Simulation summary

thorium oxide ThO2 [Fm-3m], element: Th
functional: PBEsol, harmonic
zero-point energy by PBEsol: 56.4 meV per atom
vibrational entropy at 298 K by PBEsol: 65.7 J/(mol K)
harmonic heat capacity at 298 K by PBEsol: 61.2 J/(mol K)
mean frequency of Th's vibrations by PBEsol: 135 cm⁻¹
root-mean-square displacement of Th along one axis at 298 K by PBEsol: 0.053 Å
measured: standard entropy = 65.22 J/(mol K) (298 K), heat capacity = 61.76 J/(mol K) (298 K)

CaPb3F8 [Pm-3m]
functional: PBEsol, harmonic
zero-point energy by PBEsol: 32.3 meV per atom
vibrational entropy at 298 K by PBEsol: 406 J/(mol K)
harmonic heat capacity at 298 K by PBEsol: 280 J/(mol K)

orthorhombic TiCaO3 [Pnma], element: Ti
functional: PBEsol, harmonic
zero-point energy by PBEsol: 62.9 meV per atom
vibrational entropy at 298 K by PBEsol: 96.5 J/(mol K)
harmonic heat capacity at 298 K by PBEsol: 98.5 J/(mol K)
mean frequency of Ti's vibrations by PBEsol: 290 cm⁻¹
root-mean-square displacement of Ti along one axis at 298 K by PBEsol: 0.075 Å
measured: standard entropy = 93.63 J/(mol K) (perovskite, 298 K), heat capacity = 97.69 J/(mol K) (298 K)